crystal	space group	system	measured	theory	computed band gap [eV]
triclinic MgO$_{16}$P$_{4}$Sn$_{2}$Sr$_{2}$Zn$_{2}$	P1, No. 1	-	-	HSE06	2.58
orthorhombic CaFH$_{3}$K$_{2}$	Immm, No. 71	+1% isotropic strain within the (001) plane	-	PBEsol+D4	3.10
trigonal Mn$_{2}$O$_{9}$PaPb$_{3}$	P$\bar{3}$m1, No. 164	-	-	HSE06	0.55
NpN	P63/mmc	-	NpN (phase not stated): band gap = 0 eV (metallic, no gap)	HSE06	0.00
monoclinic Na$_{2}$Te$_{5}$	C2/m, No. 12	-	-	HSE06	0.49
trigonal Al$_{2}$Ga$_{2}$PSb$_{3}$	P3m1, No. 156	-	-	TASK	0.98
monoclinic CdSnTe$_{4}$Zn$_{2}$	C2, No. 5	-	-	OFR2	0.46
tetragonal BaLa$_{2}$O$_{7}$Sc$_{2}$	P4$_{2}$/mnm, No. 136	-	-	r2SCAN	4.24
PdNiF6	R-3	spins up-down-up-down	-	r2SCAN	1.43
Ti3VC3	Cmcm	-	-	HSE06	0.00
tetragonal BCuHg$_{2}$S$_{4}$	I$\bar{4}$, No. 82	-	-	an optimally tuned hybrid with spin-orbit coupling	1.26
Cd5OTe4	I-4m2	-3.6% uniaxial strain along [001]	-	PBE0	1.94
monoclinic BeHf$_{4}$O$_{32}$Sr$_{23}$	Cm, No. 8	-	-	r²SCAN0	6.07
zircon-type scandium vanadate	-	-	optical gap = 3.49 eV (77 K, lowest band of the luminescence excitation spectrum)	HSE06	4.24
monoclinic Bi$_{2}$Ge$_{2}$O$_{7}$	C2/m, No. 12	at 12 GPa	-	DSH	4.16
orthorhombic PbS$_{2}$Zn	Pmn2$_{1}$, No. 31	at 2 GPa	-	HSEsol	0.76
monoclinic IrNa$_{4}$O$_{8}$Pd$_{3}$	C2/m, No. 12	-	-	HSE06	1.19
Ir$_{2}$Y$_{5}$	-	thin (001)-oriented layer, thickness of about 7 Å, with substitution of the outermost Ir by Cu	-	HSE12+SOC	0.00
V8Mo	I4/mmm	(100) surface, 8.9 Å film	-	r2SCAN	0.00
cubic RhTeZn	F$\bar{4}$3m, No. 216	+2.4% isotropic strain within the (110) plane	-	r2SCAN	0.00
Ba4PbSe5	I4	-	-	r²SCAN+rVV10	2.53
triclinic Mo$_{13}$O$_{33}$	P1, No. 1	-	-	HSE06	0.59
orthorhombic LiO$_{4}$PdTl	Imma, No. 74	-	-	HSE06	2.41
orthorhombic CuIrO$_{4}$	Cmmm, No. 65	-	-	r2SCAN	0.00